Simulation summary

Cs$_3$NaCa$_2$F$_9$ (No. 164) / r²SCAN / computed energy band gap: 0.0 eV
1T-HfS2 (P-3m1) / CAM-B3LYP / computed energy band gap: 4.5 eV; vs expt.: band gap 2.06 eV (an indirect gap, at 20 K, by optical transmittance and thermoreflectance, on a single crystal)